Calculated properties

perovskite KMgF3 in Pm-3m
functional: r2SCAN
lowest optical phonon at the zone centre (negative if imaginary): 165.6 cm⁻¹

TlSbO3 in R-3
functional: PET-OMAD-S (machine-learned potential)
volume: 18.0 Å³ per atom
measured: TlSbO3 (P6322): volume = 17.40 Å³/atom (diffraction)

K2LiFe3P4 in Ibam
functional: r2SCAN+rVV10
largest atomic moment: 2.92 μB
magnetisation: 0.00 T

BaB2O3F2 in P31m, gap: HSE06, wavelength: 589, thickness: 500
functional: an independent-particle absorption spectrum (r2SCAN, shifted to HSE06's gap)
Abbe number: 96.7